We ran r2SCAN+rVV10 with HSE06 band edges on a film of trigonal Pr<sub>2</sub>O<sub>2</sub>Se(0001) on monoclinic Te<sub>2</sub>O<sub>5</sub>(001) (remark: 4f levels left out) and found that its valence offset (film less substrate) is 2.04 eV and its conduction offset (film less substrate) is 1.70 eV.
We ran r2SCAN with spin–orbit coupling on Cd<sub>2</sub>Ge<sub>2</sub>AsP<sub>3</sub> (C2) (remark: The undoped crystal's own electrons and holes change the coefficient by 10 μV/K or more up to 10¹⁸ per cm³ at 900 K, and the second set's often at heavier doping and lower temperature too. Those values hang on the gap, and on giving electrons and holes the same relaxation time. r2SCAN usually makes a gap too narrow. HSE06 gives these bands a gap of 1.34 eV) and found that its undoped Seebeck coefficient (600 K) is -485 μV/K and its undoped Seebeck coefficient (900 K) is -327 μV/K.
When holes in the valence band of TeO<sub>3</sub> (Pnma) is calculated with r2SCAN with spin–orbit coupling, the Seebeck coefficient at 300 K (doping 1e+18 per cm³) is 716 μV/K, the Seebeck coefficient at 300 K (doping 1e+19 per cm³) is 518 μV/K, the Seebeck coefficient at 300 K (doping 1e+20 per cm³) is 323 μV/K and the Seebeck coefficient at 300 K (doping 1e+21 per cm³) is 148 μV/K.
When interstitial S in AgCuAl2S4 (I-42m) is calculated with r2SCAN with HSE06 band edges, the zero phonon line (hole capture at charge -1) is 1.89 eV, the relaxation energy (hole capture at charge -1) is 0.91 eV, the emission peak if radiative (hole capture at charge -1) is 0.98 eV and the emission width at 300 K (hole capture at charge -1) is 0.52 eV.
When MnPtZnGa (I-4m2) is calculated with r2SCAN, the elastic constant (C11) is 222 GPa, the elastic constant (C12) is 89.2 GPa, the elastic constant (C13) is 128 GPa, the elastic constant (C33) is 161 GPa, the elastic constant (C44) is 83.0 GPa and the elastic constant (C66) is 54.4 GPa.
We ran r2SCAN on Y<sub>2</sub>NiSi<sub>3</sub> (Fmmm) and found that its interband ε2 (3 eV) is 15 and its interband ε2 (5 eV) is 11.
We ran r2SCAN+rVV10 on Nb(110) on Sr-ended SrZrO3(010) (orthorhombic perovskite structure) (remark: this method failed a lab check: a work of adhesion's change between two substrates) and found that its work of separation is 1.30 J/m², its work of adhesion (at most twice the metal's surface energy) is 1.30 J/m² and its contact angle is 118 degrees.
We ran r2SCAN on Li<sub>2</sub>B<sub>24</sub>C (P-4n2) and found that its nearest neighbours (B–C) is 1.65 Å, its nearest neighbours (B–B) is 1.70 Å and its nearest neighbours (Li–B) is 2.02 Å.
When MnZrSe<sub>3</sub> (I4<sub>1</sub>/amd) is calculated with r2SCAN+rVV10, the net moment is 0.00 μB/atom.
We ran r2SCAN+U on BiMn<sub>3</sub>(BO<sub>3</sub>)<sub>4</sub> (C2) and found that its electrons per atom (filled shells, B 2p) is 1.0, its band centre from the valence band top (filled shells, B 2p) is -5.48 eV, its electrons per atom (filled shells, O 2p) is 5.0 and its band centre from the valence band top (filled shells, O 2p) is -3.89 eV.
When Ca2ZnN2 (I4/mmm) is calculated with r2SCAN, the volume is 15.9 Å³/atom. Experimentally, it has a volume of 16.26 Å³/atom (diffraction).
We ran r2SCAN+rVV10 on ordered Sn<sub>0.75</sub>Ge<sub>0.25</sub>S (Pm) and found that its bulk over shear modulus is 1.43, its longitudinal sound speed is 3.57 km/s, its transverse sound speed is 2.15 km/s, its mean sound speed is 2.37 km/s, its Debye temperature is 246 K and its minimum lattice thermal conductivity is 0.53 W/(m K).